Calculated properties

We ran HSE06 on ordered Sn0.5Ge0.5Se (space group R-3m, no. 166) and found that its calculated band-gap energy is 0.00 eV.
When Ti5Co8Be3 (space group Pm-3m, no. 221) is calculated with HSE06, the calculated band-gap energy is 0.00 eV.
When Ag2SrSiS4 (space group I-42m, no. 121) is calculated with DD-RSH-CAM with spin-orbit coupling, the calculated band-gap energy is 2.27 eV. When it is measured, the band gap is 2.08 eV (tetragonal Ag2BaGeS4 type, powder, diffuse reflectance).
We ran GW (G0W0 from r2SCAN) on calcium thiocyanate (space group C2/m, no. 12) (start: r²SCAN) and found that its calculated band-gap energy is 5.32 eV.
When AuAlSe2 (space group R-3m, no. 166) is calculated with QSGW, the calculated band-gap energy is 2.71 eV.
When Sr14Sn3As12 (space group R3) is calculated with r2SCAN+rVV10, the calculated band-gap energy is 1.21 eV.
When PuB (space group I4/mmm) is calculated with PBE, the calculated band-gap energy is 0.00 eV.
When BaSb2O4 (space group C2/m, no. 12) is calculated with r²SCAN, the calculated band-gap energy is 3.43 eV.
When Li2SrTiO4 (space group I-42m, no. 121) is calculated with HSE06, the calculated band-gap energy is 6.48 eV.
We ran r²SCAN on half-Heusler titanium nickel stannide (at 7.5 GPa) and found that its calculated band-gap energy is 0.55 eV.
When cubic boron monoarsenide (space group F-43m, no. 216) is calculated with r²SCAN, the calculated band-gap energy is 1.38 eV. In the lab, it shows a band gap of 1.81 eV (cubic).
We ran HSE06 on Li2NiO3 (space group C2/m) and found that its calculated band-gap energy is 2.89 eV.
When Mg2CoNi3 (space group R-3m, no. 166) is calculated with r²SCAN, the calculated band-gap energy is 0.00 eV.
We ran r2SCAN+U+rVV10 on Mn2CrCl6 (space group C2/m) and found that its calculated band-gap energy is 1.14 eV.
When BiCl2F (space group Pnma) is calculated with r2SCAN+D4, the calculated band-gap energy is 3.50 eV.
We ran r2SCAN+rVV10 on hexagonal yttrium sesquioxide (space group P-3m1, no. 164) and found that its calculated band-gap energy is 4.66 eV. As measured, Y2O3 (Ia-3) has an optical gap of 5.61 eV (polycrystal, Tauc analysis of the UV absorption edge).